- HfZr2Zn (P4/mmm): r²SCAN elastic tensor component C11 159 GPa, elastic tensor component C12 60.7 GPa, elastic tensor component C13 91.8 GPa, elastic tensor component C33 119 GPa, elastic tensor component C44 77.6 GPa, elastic tensor component C66 36.6 GPa
- Y2RuIn3 (#194): r²SCAN zz component of the In electric-field-gradient tensor in its principal axis system -14.1 ×10²¹ V/m², η_Q(In) 0.04, absolute value of the nuclear quadrupole coupling constant of indium 264 MHz, highest nuclear quadrupole resonance frequency of indium 44.0 MHz
- C20H8S2 (#14), at 1.5 GPa: HSE06+D3(BJ) V/N 10 Å^3/atom; vs experiment: C20H8S2 (P21/c) at ambient pressure: volume = 10.75 Å³/atom (173 K, diffraction)
- TlSnCl3 (#148): r2SCAN0 computed band gap 5.0 eV
- K2Zn5As4 (#63): r²SCAN zz component of the K electric-field-gradient tensor in its principal axis system 1.48 ×10²¹ V/m², η_Q(K) 0.46, absolute value of the nuclear quadrupole coupling constant of potassium 2.16 MHz, highest nuclear quadrupole resonance frequency of potassium 1.12 MHz
- A-type La2O3, V_La–Hf_La: r²SCAN E_bind ((Hf_La-V_La)^{2-} formed from Hf_La^{1+} + V_La^{3-}, positive if bound) 0.75 eV
- AgZnPO4 (#4), V_O defect, site 2a at 0.23 0.17 0.68: r2SCAN with HSE06 band edges (remark: further charges may be stable) ZPL of the conduction-band-to-defect transition (initial charge state +2) 2.23 eV, structural relaxation energy after a defect of charge +2 captures an electron 1.26 eV, ⟨ħω⟩ (e⁻ capture, initial q = +2) 48 meV, classical barrier for nonradiative electron capture in the +2 charge state 0.19 eV, emission maximum assuming radiative electron capture by a center of charge +2 0.98 eV, free-to-bound emission linewidth at 300 K (electron capture in charge state +2) 0.68 eV
- K3Np2ZrS6 (C2/m): r2SCAN+rVV10 Np 6d partial density of states at the Fermi level per eV per Np atom 0.31, Np 5f partial density of states at the Fermi level per eV per Np atom 0.36, Zr 4d partial density of states at the Fermi level per eV per Zr atom 1.61, S 3p partial density of states at the Fermi level per eV per S atom 0.060
- Sm2O2Te (#139): r²SCAN average on-site harmonic force constant for samarium 201 N/m, average on-site harmonic force constant for oxygen 175 N/m, average on-site harmonic force constant for tellurium 58 N/m
- PtAgCu2 (P4/mmm), (110) surface, 5.9 Å film: rev-vdW-DF2 electron work function 5.2 eV
- C6H10Ba2O12S2 (#11): r2SCAN+rVV10 absolute value of the nuclear quadrupole coupling constant of sulfur 3.89 MHz, highest nuclear quadrupole resonance frequency of sulfur 2.00 MHz
- C14H24CuN2O10S4 (P-1): r2SCAN+rVV10 energy above hull (E_hull) 219 meV atom⁻¹, cohesion energy 4.40 eV atom⁻¹, crystallographic density D_x 1.79 g/cc